{"formula": "O1 S6 Sn2 Sr2 Zn1", "sg": "#113", "xc": "BLYP", "enthalpy of formation [eV atom⁻¹]": -1.26}
{"formula": "Bi2 In4 Mg1", "sg": "#65", "xc": "r2SCAN+rVV10", "density of states at the Fermi level with spin-orbit coupling [per eV per atom]": 0.48}
{"formula": "Sc1 Zn2", "sg": "#194", "xc": "r2SCAN meta-GGA", "partial DOS of Sc 3d states at EF per eV and Sc atom": 1.64, "partial DOS of Zn 3d states at EF per eV and Zn atom": 0.017}
{"formula": "Cr1 F5 Sr1", "sg": "#19", "xc": "r2SCAN+U", "enthalpy of formation [eV atom⁻¹]": -3.58}
{"formula": "inverse spinel MgIn2O4", "sg": "#91", "case": "calculated at 300 K", "xc": "r2SCAN meta-GGA", "cubic anharmonicity of the forces at classical thermal amplitudes as a percentage of the harmonic term": 17, "4ph percentage of the scattering rate of heat-carrying modes": 3, "percentage contribution of tunneling to thermal conductivity": 2}
{"formula": "As1 Ge2 Na1 O6", "sg": "#15", "xc": "r2SCAN meta-GGA", "electron effective mass at 4° from the c axis [m₀]": 0.61, "me* along b [m₀]": 1.1, "effective mass of electrons at an angle of 4° to the normal of the (100) plane [m₀]": 16}
{"formula": "Al2 Mg1 S4", "sg": "#115", "case": "spin-unpolarized", "xc": "r2SCAN+rVV10", "volume per atom [Å^3/atom]": 18.2, "measured": "Al2 Mg1 S4 (Pnma): volume = 19.10 Å³/atom (diffraction)"}
{"formula": "SmCo(SeO3)2Cl", "sg": "P-1", "xc": "HSE06 hybrid DFT", "remark": "4f levels left out", "calculated VBM–CBM gap [eV]": 4.55}
{"formula": "In2 Np1 O8 Sb1", "sg": "#65", "xc": "r2SCAN meta-GGA", "enthalpy of formation [eV atom⁻¹]": -2.18}
{"formula": "Ni1 Ru4 Si5(100) surface", "sg": "#12", "case": "11.7 Å thick film", "xc": "DFT-LDA", "E_vac − EF [eV]": 5.09}
{"formula": "Cl3 Cu5 S2(001) surface", "sg": "#8", "xc": "r2SCAN meta-GGA", "surface energy per unit area [J/m^2]": 0.16}
{"formula": "Ba2 O1 Sn1 Sr1", "sg": "#74", "xc": "r2SCAN+SOC", "remark": "The undoped crystal's own electrons and holes change the coefficient by 10 μV/K or more up to 10¹⁹ per cm³ at 300 K, up to 10²⁰ at 600 K and up to 10²⁰ at 900 K, and the second set's often at heavier doping and lower temperature too. Those values, of which some even have their sign reversed, hang on the overlap, and on giving electrons and holes the same relaxation time. r2SCAN can close a real gap. HSE06 gives these bands no gap", "undoped electrical conductivity over relaxation time at 300 K [×10¹⁸ per Ω m s]": 2.1, "undoped electrical conductivity over relaxation time at 600 K [×10¹⁸ per Ω m s]": 4.7, "undoped electrical conductivity over relaxation time at 900 K [×10¹⁸ per Ω m s]": 7.6}
{"formula": "Cd1 Cs1 F5 Pd1", "sg": "#74", "xc": "r2SCAN shifted to the HSE06 gap", "zero-frequency electronic refractive index": 1.60, "electronic part of the relative permittivity (εel)": 2.56, "real refractive index (589 nm)": 1.62, "double refraction at long wavelengths": 0.036, "birefringence (λ = 589 nm)": 0.040, "νd": 43}
{"formula": "Li2PuF6", "sg": "P-31m", "xc": "r2SCAN+U", "saturation magnetization [T]": 0.44}
{"formula": "Ga1 Hf2(001) surface", "sg": "#140", "xc": "r2SCAN meta-GGA", "E_vac − EF [eV]": 4.60}
{"formula": "glassy Te–O (33.3 at.% Te and 66.7 at.% O)", "case": "Na interstitial (Na_i)", "xc": "HSE06 hybrid DFT", "remark": "this method missed its lab check; a learned potential made the glass; only 2 of 6 sites gave a value", "SD of vertical charge transition level from E_VBM across defect sites (q: 0 → +1) [eV]": 0.18}